Computed values

[r2SCAN+rVV10] rhombohedral Bi₂Se₃(0001)/hexagonal CdSe(101̄0) junction: work of interfacial separation = 0.336 J m⁻², shortest interatomic distance across the interface = 2.95 Å, interfacial dipole = -0.514 eV
[r2SCAN+rVV10] monoclinic C₁₁H₁₆O₆ (space group P2₁): average electron effective mass = 3.10 mₑ
[r2SCAN+U] triplite lithium copper fluorosulfate: F 2p PDOS per atom integrated over occupied states = 5.8, occupied F 2p band centre relative to the VBM = -2.61 eV
[r2SCAN] hexagonal La₂PdCuSi₂ (space group P6̄m2): energy width ΔE of the hyperbolic window = 0.00 eV, mean imaginary part of the interband dielectric function from 800 to 2500 nm = 36
[PBEsol] V4GaGeC2 (space group P-6m2): minimum optical phonon frequency ω_min at the Γ point (imaginary modes negative) = 105.0 cm⁻¹, phonon resistivity ρ_ph perpendicular to c at room temperature = 14.56 μΩ·cm, c-axis ρ_e-ph at room temperature = 46.91 μΩ·cm, EPC constant λ = 0.253, conduction-electron mean free path at room temperature = 7.346 nm
[r2SCAN+rVV10] Tl2BaTcBr8 (space group P2/m): E_hull = 116 meV per atom, cohesive energy = 3.25 eV per atom, crystallographic density D_x = 5.12 g/cc, spin-orbit-corrected formation energy per atom = -1.105 eV per atom
[r2SCAN] HfTi2Ga4 (space group I4/mmm): elastic shear modulus = 75.5 GPa, Young modulus = 189 GPa, Poisson coefficient = 0.25, crystallographic density D_x = 8.03 g/cc, bulk modulus (K) = 125 GPa, elastic anisotropy (universal index) = 0.46
[rSCAN] tetragonal Hf₂WIn (space group P4/mmm): DOS within ~0.2 eV of E_F = 0.460 states/eV per atom, Fermi velocity averaged over the Fermi surface = 4.938 10⁵ m/s
[HSE06] wurtzite beryllium telluride, at 4 gigapascals: computed minimum vertical band gap = 3.713 eV; vs experiment: BeTe (F-43m) at ambient pressure: smallest direct gap 4.2 eV
[GW (G0W0 from r2SCAN)] orthorhombic ScVO₄ (scandium vanadate) (space group Cmcm): computed minimum direct energy gap = 5.25 eV, QP renormalization factor Z_VBM = 0.74, CBM quasiparticle weight Z = 0.75; vs experiment: ScVO4 (I41/amd): optical gap 3.49 eV (77 K, lowest band of the luminescence excitation spectrum)
[r2SCAN+rVV10 with HSE06 band edges] tetragonal Mg₂Cd₃Se₅ (space group I4̄m2), Co(Mg): (+/0) CTL above the VBM = 0.14 eV, (+/0) CTL below the CBM = 2.12 eV
[r2SCAN, on the structure from r2SCAN] rhombohedral MgHgO₂ (space group R3̄m): optical relative permittivity at the r²SCAN level = 4.84
[LDA] Ti6In2N (space group P-3m1), (10-10) surface, 5.1 Å film: work function = 4.27 eV
[r2SCAN] ThO2 (space group Fm-3m), (331) surface, ending in O over Th: filled surface-state position with respect to the VB maximum = 0.16 eV, bulk CBM minus lowest unoccupied surface-state energy = 0.51 eV, isotropic surface stress f (tensile positive) = 1.8 N/m
[r2SCAN+rVV10] hexagonal BN(0001)/hexagonal InGaO₃(0001) junction: work of interfacial separation = 0.21 J m⁻², shortest interatomic distance across the interface = 2.80 Å, interfacial dipole = 1.39 eV
[PET-MAD-S 1.6 (machine-learned potential)] tetragonal BaPtZnGa₂ (space group I4̄m2): elastic constant C44 = 19.48 GPa, Poisson's ratio (Hill) = 0.322, aggregate compressional wave velocity V_P = 2.973 km s⁻¹, S-wave velocity of the polycrystalline material = 1.522 km s⁻¹, θ_D from the mean sound velocity = 182.0 K
[rev-vdW-DF2] Nb (niobium): mean atomic volume = 17.9 Å³ per atom; vs experiment: volume 17.98 Å³/atom (diffraction)
[r2SCAN] PtSO4 (space group Im-3m): K_0 = 41 GPa
[r2SCAN+rVV10] tetragonal Ti₅Te₄(110)/tetragonal HfO₂(001) junction (remark: this method failed a lab check: work of separation): work of interfacial separation = 0.99 J m⁻²
[r2SCANh] CaBiTaO5 (space group Pbca): static dielectric constant = 24.7
[r2SCAN and r2SCAN+rVV10] NH4NaSO4·2H2O (space group P212121) (remark: signs depend on the cell's orientation): electronic contribution to the Pockels coefficient r41 = 0.12 pm/V, electronic contribution to the Pockels coefficient r52 = 0.12 pm/V, electronic contribution to the Pockels coefficient r63 = 0.12 pm/V
[r2SCAN] orthorhombic CrFe₁₄Si (space group Cmmm): Cr 3d PDOS per atom integrated over occupied states = 5.0, mean energy of the filled chromium 3d states measured from the Fermi level = -3.20 eV, Fe 3d PDOS per atom integrated over occupied states = 6.8, mean energy of the filled iron 3d states measured from the Fermi level = -2.54 eV, Si 3p PDOS per atom integrated over occupied states = 3.3, mean energy of the filled silicon 3p states measured from the Fermi level = -4.63 eV
[HSE06] Ti5Ta (space group P-62m), +2.4% uniaxial strain along [0001]: DOS within ~0.2 eV of E_F = 1.023 states/eV per atom, E(ε) − E(0) = 7.022 meV per atom, uniaxial stress (tension positive) = 5.384 GPa
[PBEsol] monoclinic BaSrZr₂As₄O₁₆ (space group C2/m) (remark: doubtful): orientationally averaged effective hole mass (harmonic average) = 3.751 mₑ
[r2SCAN+rVV10] monoclinic SrCaSb₄ (space group Pm) (remark: metallic, and in good metals electrons carry most of the heat): ratio of bulk modulus to shear modulus = 1.84, longitudinal wave velocity = 3.30 km s⁻¹, transverse speed of sound = 1.85 km s⁻¹, average acoustic velocity = 2.06 km s⁻¹, T_D = 197 K, amorphous limit of the lattice thermal conductivity = 0.40 W m-1 K-1
[r2SCAN with HSE06 band edges] double perovskite Ba₂DySbO₆, F(O) (remark: 4f levels left out): (+/−) CTL above the VBM = 4.17 eV, (+/−) CTL below the CBM = 1.47 eV
[r2SCAN+SOC] tetragonal AgSnSeF (space group P4/nmm) (remark: The undoped crystal's own electrons and holes change the coefficient by 10 μV/K or more up to 10¹⁸ per cm³ at 900 K, and the second set's often at heavier doping and lower temperature too. Those values hang on the gap, and on giving electrons and holes the same relaxation time. r2SCAN usually makes a gap too narrow. HSE06 gives these bands a gap of 1.60 eV): intrinsic Seebeck coefficient at 600 K with DOS scattering = -493 μV K⁻¹, intrinsic Seebeck coefficient at 900 K with DOS scattering = -196 μV K⁻¹
[r2SCAN] hexagonal MgO (magnesium oxide) (space group P6₃mc), T/K = 300: lattice thermal conductivity along the a axis = 91 W m-1 K-1, κ_ph ∥ b = 91 W m-1 K-1, c-axis lattice thermal conductivity = 75 W m-1 K-1; vs experiment: MgO (Fm-3m): thermal conductivity 38 W/(m K) (polycrystal, 311 K, spectroscopically pure), thermal conductivity 37.7 W/(m K) (298 K)
[MACE-MPA-0 (machine-learned potential)] PbGe3 (space group R-3m): minimum optical phonon frequency ω_min at the Γ point (imaginary modes negative) = 25.09 cm⁻¹
[r2SCAN with HSE06 band edges] zircon-type hafnium silicate, N(O): luminescence band width at room temperature for capture of an electron by the defect with charge 0 = 0.71 eV
[r2SCAN] RbScO2 (space group P63/mmc): K_0 = 106 GPa
[r2SCAN] Mg3Pd4Zn4 (space group I4/mmm): plasma frequency = 6.52 eV, Fermi velocity v_F (rms) = 8.88 ×10⁵ m/s, electrical resistivity times electron MFP = 10.6 ×10⁻¹⁶ Ω m², ω_p,min = 5.94 eV, largest principal plasma frequency = 6.79 eV, best-axis ρλ = 9.34 ×10⁻¹⁶ Ω m²